Simulation summary

Hf3NbPd2 in P4/mmm; r2SCAN meta-GGA; real permittivity ε′ at 633 nm -9.9; imaginary permittivity ε″ at 633 nm 15
Hf2MoRu in P4/mmm, 99Ru Mössbauer spectrum; r2SCAN meta-GGA; ruthenium isomer shift referenced to metallic ruthenium -0.09 mm/s; Ru quadrupole coupling constant -0.27 mm/s; electric field gradient Vzz at Ru -3.52 ×10²¹ V/m²; Ru quadrupolar asymmetry parameter ηQ 0.00
LaInOSe₂ in P4/nmm, n-type carriers; HSE06+SOC; maximum PF/τ at 300 K with a Seebeck coefficient of at least 100 μV/K in magnitude 4.4 ×10¹⁰ W/(m K² s)
La₄GePTe₂ in Imma, Imma order with 62% unlike pairs; r2SCAN meta-GGA; volume 31.7 A^3/atom
ZnIn₂SnP₄ in I4̄, temperature: 300; Boltzmann equation in r2SCAN+rVV10; mean phonon thermal conductivity κph at 300 K calculated using r2SCAN with van der Waals corrections 40.7 W m-1 K-1; lowest principal lattice thermal conductivity at 300 K from the phonon Boltzmann equation with r2SCAN force constants 38.49 W m-1 K-1; κL,max/κL,min at 300 K (r2SCAN, BTE) 1.09; ⟨Γ/ω⟩ (phonon BTE, r2SCAN, 300 K) 0.33 %; relative coherence contribution to the lattice thermal conductivity at 300 K (BTE, r2SCAN) 0.14 %
HfSeH2 in R3m, -0.75% biaxial strain in the (0001) plane; DFT (PBEsol); lowest optical-branch frequency at the BZ center (negative for an imaginary mode) 171.8 cm⁻¹
Sc2AsTe in R3m; HSE06 hybrid DFT; electronic density of states near the Fermi level (within about 0.2 eV) 0.457 states/eV per atom; average Fermi velocity 4.112 10⁵ m/s
tetraiodosilane in Pa3̄; r2SCAN+rVV10; volume 41.6 A^3/atom [experiment: volume 42.98 Å³/atom (diffraction)]
Li₃AgBr₄ in I4̄2m; r2SCAN meta-GGA; crystallographic density Dx 3.549 g cm⁻³; mean nearest-neighbor separation 2.550 Å; length of lattice vector a 5.958 Å; c-axis lattice parameter 11.82 Å; average distance from the Br site to its 4 nearest neighbors 2.575 Å
clinoenstatite (magnesium metasilicate), native silicon interstitial (Siᵢ), in the growth that favours it most; r2SCAN with HSE06 band edges (remark: further charges may be stable); energy of defect formation with the Fermi level at the gap centre 4.55 eV
monoclinic ScOF in P21/c; r2SCAN meta-GGA; vibrational Helmholtz energy A_vib at 50 K 65 meV atom⁻¹; vibrational Helmholtz energy A_vib at 100 K 64 meV atom⁻¹; vibrational Helmholtz energy A_vib at 200 K 57 meV atom⁻¹; vibrational Helmholtz energy A_vib at 298 K 42 meV atom⁻¹; vibrational Helmholtz energy A_vib at 600 K -39 meV atom⁻¹; vibrational Helmholtz energy A_vib at 1000 K -202 meV atom⁻¹
Cu₂In₂O₅ in P2₁2₁2, start: r²SCAN; spin-polarised G0W0@r2SCAN (with r2SCAN+U's spin-orbit coupling added); Eg (r²SCAN+G₀W₀+SOC) 1.97 eV; energy separation between spin-up and spin-down conduction band minima from single-shot GW on r2SCAN with SOC 0.00 eV; position of the lowest empty d state relative to the CBM from r²SCAN-based G₀W₀ with spin-orbit coupling 0.69 eV
perovskite potassium trifluorozincate in Pm3̄m; r2SCAN meta-GGA; volume 13.2 A^3/atom [experiment: volume 13.29 Å³/atom (diffraction)]
Na₄LiPa₃S₈ in R3̄m; r2SCAN meta-GGA; net magnetic moment μ 0.25 μ_B/atom
MgSiAsP in Cc, Si vacancy; r2SCAN with HSE06 band edges (remark: further charges may be stable); 0–0 transition energy for electron capture starting from charge state +1 1.15 eV; relaxation energy E_rel (electron capture, initial charge +1) 0.61 eV; mean phonon energy ħω for electron capture at q = +1 25 meV; lower limit of the Huang-Rhys parameter for electron capture at q = +1 23.9; classical barrier for electron capture by multiphonon emission at a center of charge +1 0.12 eV; PL peak position for radiative electron capture by the +1 charge state 0.55 eV
Mn₆FeGaO₂ in Fm3̄m; LDA (VWN); electronic density of states near the Fermi level (within about 0.2 eV) 0.680 states/eV per atom; electron spin polarization in an energy window around EF -17.02 %; largest local spin magnetic moment μ_spin 2.886 μB